Computed values

crystal, symmetry, system, method, result, experiment
zinc-blende ZnS, F-43m, +2.4% biaxial strain in the (001) plane, LDA, lowest q = 0 optical phonon frequency ν_opt (minus sign if imaginary) 281.9 1/cm, -
CaZn2P2 (calcium zinc phosphide), "P-3m1, no. 164", -, PET-OMAD-S (machine-learned potential), atomic volume 18.5 Å³/atom, volume 19.31 Å³/atom (diffraction)